Simulation summary

- Cs2CuNiCl6 (I4/mmm): r²SCAN+U+rVV10 cell volume per atom 25 Å3/atom
- Sn11AsS24 (R-3): r²SCAN+rVV10 cell volume per atom 23 Å3/atom
- Li2HgSnTe4 (I-42m): vdW-DF2 cell volume per atom 36 Å3/atom
- TaW3 (Cmcm): HSE06 cell volume per atom 16 Å3/atom
- Ba2SbSe3 (Immm): r²SCAN+rVV10 cell volume per atom 33 Å3/atom
- Ag2CdSiTe3Se (Cm): r²SCAN+rVV10 cell volume per atom 29 Å3/atom
- Cs2Ge3I8 (C2/m): r²SCAN+rVV10 cell volume per atom 45 Å3/atom
- Hf3Fe2Ir (P4/mmm): r2SCAN cell volume per atom 16 Å3/atom
- Ag5SeO6 (C2/m): r2SCAN cell volume per atom 13 Å3/atom
- Pt6CuIn (P4/mmm): r2SCAN cell volume per atom 15 Å3/atom
- MgTa2S4 (Imm2): r2SCAN cell volume per atom 18 Å3/atom
- Pr2Fe2O3Se2 (I4/mmm): r2SCAN cell volume per atom 17 Å3/atom
- La4Hf (R-3m), at 2 GPa: r2SCAN cell volume per atom 31 Å3/atom
- ZnGeAs2 (Pmc21): r2SCAN cell volume per atom 23 Å3/atom [measured: ZnGeAs2 (I-42d): volume 22.40 Å³/atom (diffraction)]
- In4Pd6SnPb (C2/m): r2SCAN cell volume per atom 18 Å3/atom
- InSb3SSe5 (Cm): PET-OMAD-S+D3(BJ) (machine-learned potential) cell volume per atom 24 Å3/atom